Simulation summary

Zn2SiGeSe6 (No. 146), +1.5% uniaxial strain along [0001] by DFT (LDA) -> minimum optical phonon frequency ω_min at the Γ point (imaginary modes negative) 56.30 cm^-1
LuNi4Cu3O12 (Im-3) by DFT-PBEsol -> minimum optical phonon frequency ω_min at the Γ point (imaginary modes negative) 102.0 cm^-1
Sr3BiN (Pm-3m), electrons by r²SCAN+SOC (remark: The undoped crystal's own electrons and holes change the coefficient by 10 μV/K or more up to 10¹⁸ per cm³ at 600 K and up to 10¹⁹ at 900 K, and the second set's often at heavier doping and lower temperature too. Those values hang on the gap, and on giving electrons and holes the same relaxation time. r2SCAN usually makes a gap too narrow. HSE06 gives these bands a gap of 0.58 eV) -> highest power factor normalised by the relaxation time at 900 K with a Seebeck coefficient of magnitude no less than 100 microvolts per K 26 ×10¹⁰ W/(m K² s)
YAgPd6O8 (No. 200) by DFT-r2SCAN -> oxygen 2p occupation number per atom 4.9, centre of gravity of the occupied O 2p states with respect to the Fermi energy -4.91 eV
Mg2Al2Te2Se3 (No. 164), at 600 K by r²SCAN+rVV10 -> lattice thermal conductivity (κ_l) along [100] 2.2 W/m·K, phonon thermal conductivity along b 2.2 W/m·K
HfFeRhGa (100) (No. 216), outermost layer FeRh, subsurface HfGa by DFT-r2SCAN -> electron work function 4.28 eV
scheelite-type barium tungstate (101) by DFT-r2SCAN -> E_surf 0.55 J/m²
MnSe2O5 (No. 15) by DFT-HSE06 -> highest Mn on-site moment magnitude within atom-centered spheres 4.27 μB
Sr2ScO3F (No. 129) by DFT-r2SCAN -> stiffness coefficient c11 176 GPa, stiffness coefficient c12 70.5 GPa, stiffness coefficient c13 68.5 GPa, stiffness coefficient c33 176 GPa, stiffness coefficient c44 41.5 GPa, stiffness coefficient c66 65.9 GPa
antifluorite dicalcium germanide, Ga-on-Ge substitution by r²SCAN with HSE06 band edges -> unpaired electron number in the q = +1 state 2, unpaired electron number in the q = 0 state 1, unpaired electron number in the q = -1 state 0.00
Hf2VFe3 (R-3m), (10-11) surface, ending in VFe2 over Hf by DFT-r2SCAN -> electron work function 4.61 eV
YbMgAu (Pnma) by DFT-r2SCAN (remark: metallic, and in good metals electrons carry most of the heat) -> Pugh's ratio B/G 2.42, compressional wave velocity 3.17 km/s, transverse speed of sound 1.64 km/s, average acoustic velocity 1.83 km/s, Debye characteristic temperature 192 K, minimum phonon thermal conductivity 0.45 W/m·K
Zn2TaN3 (No. 36), antisite Zn on the Ta sublattice, in equilibrium with the phases into which the crystal would decompose by r²SCAN with HSE06 band edges -> ΔE_f(q = +3) with the Fermi energy at the VBM 1.01 eV, ΔE_f(q = +2) with the Fermi energy at the VBM 1.63 eV, ΔE_f(q = 0) with the Fermi energy at the VBM 4.69 eV, ΔE_f(q = -2) with the Fermi energy at the VBM 7.38 eV, ΔE_f(q = -3) with the Fermi energy at the VBM 9.71 eV
trigonal Nd2O2S(0001) on tetragonal Ca4As2O(101) by r²SCAN+rVV10 -> work of interfacial separation 0.91 J/m², closest atomic contact across the interface 2.16 Å, dipole-induced potential shift at the interface 0.43 eV
Rb2B2P2O9 (No. 2) by r²SCAN shifted to the HSE06 gap -> refractive index n (λ → ∞) 1.58, high-frequency dielectric constant 2.48, refractive index at 589 nm 1.59, birefringence Δn at long wavelengths 0.018, birefringence at 589 nm 0.019, Abbe's number 91
BaAg2TiSe3S (No. 1) by r²SCAN+rVV10 -> stiffness coefficient c45 1.6 GPa, stiffness coefficient c46 3.0 GPa, stiffness coefficient c56 2.2 GPa
Mg4ZnSSe4 (No. 1), -3% uniaxial strain along [001], other dimensions held by DFT-HSE06 -> calculated E_gap 3.53 eV
K2PbHgO4 (No. 10) by r²SCAN+SOC -> VB spin splitting 0.00 meV, α (VB spin splitting) 0.00 eV Å, spin-orbit-induced spin splitting in the conduction band 0.00 meV, conduction-band spin-splitting coefficient α 0.00 eV Å
Y2Ni2Ga (No. 71) by r²SCAN-L (remark: doubtful: it includes the strain energy of another functional's geometry) -> ΔE_f -0.56 eV per atom
(V0.25In0.75)2O3 (No. 167), chemically disordered alloy by DFT-HSE06 -> calculated E_gap 1.87 eV
AgInTeS (Cc), F on Te's site by r²SCAN+rVV10 with HSE06 band edges -> ε(+1/-1) − E_v 1.02 eV, E_c − ε(+1/-1) 0.13 eV
quaternary Heusler MnCoRhSn by DFT-r2SCAN -> largest site-resolved magnetic moment 3.72 μB, magnetization 1.04 T, absolute spin polarisation at the Fermi level 43 %, lowest energy among non-FM spin configurations, referenced to FM 145 meV per magnetic atom [experimental value: saturation moment per atom 1.208 μB (5 K, SQUID magnetometry)]
zincblende manganese antimonide by DFT-r2SCAN -> magnetization M 2.00 μB/atom [experimental value: MnSb (P63/mmc): saturation moment per atom 1.75 μB]
CeNbN3 (No. 11) by DFT-HSE06 -> calculated E_g (direct) 2.14 eV, calculated fundamental gap including spin–orbit effects 2.05 eV
LaGaTe2 (No. 11) by r²SCAN+rVV10 -> conduction-band effective mass along b 0.21 m₀, electron effective mass at 4° from the c axis 0.67 m₀, electron effective mass at 4° from the normal to the bc plane 1.9 m₀
anti-PbO-type cobalt(II) selenide by r²SCAN+rVV10 -> volume-normalised absorption cross-section of a small spherical particle in water over 400–700 nm 17 μm²/μm³, volume-normalised absorption cross-section of a small spherical particle in water over 700–1350 nm 6.9 μm²/μm³
Eu3SnZnTe5 (No. 160), +3% biaxial strain in the (0001) plane by DFT-PBEsol -> volume 31.3 A^3/atom
PrPd2Si2 (No. 139) by PBEsol+SOC (remark: not the ground state) -> electronic density of states near the Fermi level (within about 0.4 eV) 2.024 states/eV per atom, highest spin moment of any atom 1.794 μB, maximum absolute local orbital moment 2.157 μB
Pt(NH3)2(NO2)2 (No. 12) by r²SCAN+rVV10 -> volume 9.4 A^3/atom
Na2BaSrBr6 (R3) by r²SCAN+rVV10 -> electron density-of-states effective mass 0.36 m₀, CB effective density of states at room temperature 5.5e+18 per cm³, energy separation between the two lowest conduction bands 1.03 eV, hole eff. mass 5.0 m₀, valence-band density-of-states effective mass 4.6 m₀, N_v at room temperature 2.5e+20 per cm³
TiWS2Te2 (No. 187), -1% uniaxial strain along [11-20] by r²SCAN+rVV10 -> highest spin moment of any atom 0.104 μB, elastic strain energy 0.884 meV per atom, tension-positive uniaxial stress -1.101 GPa
Pt5AlSb (No. 123) by DFT-r2SCAN -> EFG tensor eigenvalue V_zz for Al -0.52 ×10²¹ V/m², EFG asymmetry parameter η at the Al site 0.00, magnitude of the Al quadrupole coupling constant 1.83 MHz, frequency of the uppermost Al NQR line 0.548 MHz, EFG tensor eigenvalue V_zz for Sb -2.90 ×10²¹ V/m², EFG asymmetry parameter η at the Sb site 0.00